CsIrV2O8 (P-3, No. 147) by r2SCAN meta-GGA -> site moments (Ir) 0.77 μB
BaLa4Cr4TiO15 (Cmmm, No. 65) by r2SCAN+U -> bulk modulus 194 GPa
K2VO2(PO4) (P2_1/c, No. 14) by r2SCAN meta-GGA -> theoretical least direct gap 3.76 eV
zinc-blende GeSi (F-43m), H on Ge's site by r2SCAN with HSE06 band edges -> unpaired electrons (charge +1) 0.00, unpaired electrons (charge 0) 1, unpaired electrons (charge -1) 0.00, unpaired electrons (charge -3) 0.00
In2SbAs (P-4m2), at 600 K by r2SCAN+rVV10 -> cubic forces at classical thermal displacements percent of harmonic 27, four phonon percent of heat carrying phonons scattering 31, tunnelling percent of conductivity 1
BaZrO3 (R-3c, No. 167) by HSE06 hybrid DFT -> theoretical band gap with spin-orbit coupling 4.67 eV [expt.: BaZrO3 (perovskite, Pm-3m): band gap = 5.0 eV (powder, optical spectroscopy)]
2H-WSe2, substitutional O on the Se site complexed with substitutional O on the Se site by HSE06 hybrid DFT -> binding energy (positive if they attract) (Fermi level at the valence band's top) 0.33 eV, binding energy (positive if they attract) (Fermi level at mid-gap) 0.33 eV, binding energy (positive if they attract) (Fermi level at the conduction band's bottom) 0.33 eV, binding energy (positive if they attract) (between neutral defects) 0.33 eV
RbCa(CO3)F (P-62m, No. 189) by r2SCAN meta-GGA -> static dielectric constant 7.4